DFT results

AlPtIrMg in No. 216; DFT-r2SCAN; reflectance (450 nm) 51 %; reflectance (550 nm) 56 %; reflectance (633 nm) 58 %; reflectance (650 nm) 59 %
CrSrTl2Cl6 in No. 2; r2SCAN+U+rVV10 shifted to the HSE06 gap; onset of direct absorption at 1 per μm 4.79 eV; theoretical onset above band gap 1.64 eV; onset of direct absorption at 10 per μm 6.16 eV; direct absorption at 589 nm 0.00 per μm; efficiency of an ideal solar cell 0.5 μm thick by direct absorption 0.5 %
Ag(001) on RuSi(110) (caesium chloride structure); r2SCAN+rVV10; work of separation 2.36 J/m²; work of adhesion (at most twice the metal's surface energy) 2.36 J/m²; contact angle 35 degrees; spacing 2.28 Å
VSi2 in No. 139; DFT-r2SCAN; volume 12.6 Å³ per atom [measured: VSi2 (P6422): volume = 12.82 Å³/atom (diffraction)]
amorphous Si70C17B13 at 2.314 g/cm³; r2SCAN+rVV10 (remark: a learned potential made the glass); harmonic heat capacity (500 K) 0.942 J/(g K); harmonic heat capacity (600 K) 0.979 J/(g K)
AlY in No. 221, neutral Al on the Y site (AlY), supercell of 32 atoms; DFT-r2SCAN; density of states within about 0.4 eV of the Fermi level 0.411 states/eV per atom
Au3K2RbSb2 in No. 166; r2SCAN with spin–orbit coupling; valence spin splitting 0.00 meV; valence spin splitting coefficient α 0.00 eV Å; conduction spin splitting 0.00 meV; conduction spin splitting coefficient α 0.00 eV Å
GaInLu2N4 in No. 38; HSE12s+SOC; lowest optical phonon at the zone centre (negative if imaginary) 71.38 cm⁻¹
NiPtB2O6 in No. 148; r2SCAN+U; mean spins with what they induce (Ni) 2 μB
LiH2F3 in No. 62; r2SCAN+rVV10; mean Bader basin volume (Li) 2.9 Å³; mean Bader basin volume (H) 0.8 Å³; mean Bader basin volume (F) 14.4 Å³
Al4RhCaSi2 in No. 123; DFT-r2SCAN; electrons per atom (filled shells, Rh 4d) 8.6; band centre from the Fermi level (filled shells, Rh 4d) -3.53 eV; electrons per atom (filled shells, Al 3p) 2.1; band centre from the Fermi level (filled shells, Al 3p) -4.25 eV; electrons per atom (filled shells, Si 3p) 3.3; band centre from the Fermi level (filled shells, Si 3p) -3.83 eV
Ni3VS4 in P-43m; r2SCAN with spin–orbit coupling; orbital moments (spins along a, Ni) 0.052 μB; orbital moments (spins along a, V) -0.003 μB
Ga3Cr4Nb2C3 in No. 15; DFT-r2SCAN; volume 12.2 Å³ per atom
C49 ZrSi2, neutral vacant Zr site (VZr), Zr-rich; DFT-r2SCAN; formation energy 3.75 eV
InPd2La in No. 51; DFT-r2SCAN; states at the Fermi level per eV per atom of its element (La 5d) 0.55; states at the Fermi level per eV per atom of its element (La 4f) 0.063; states at the Fermi level per eV per atom of its element (Pd 4d) 0.12; states at the Fermi level per eV per atom of its element (In 5s) 0.048; states at the Fermi level per eV per atom of its element (In 5p) 0.34
Al5ZnS8 in No. 216; DFT-r2SCAN; shear modulus 32.6 GPa; Young's modulus 87.7 GPa; Poisson ratio 0.34; density 3.01 g/cm³; hydrostatic bulk modulus 93.4 GPa; universal anisotropy index 0.55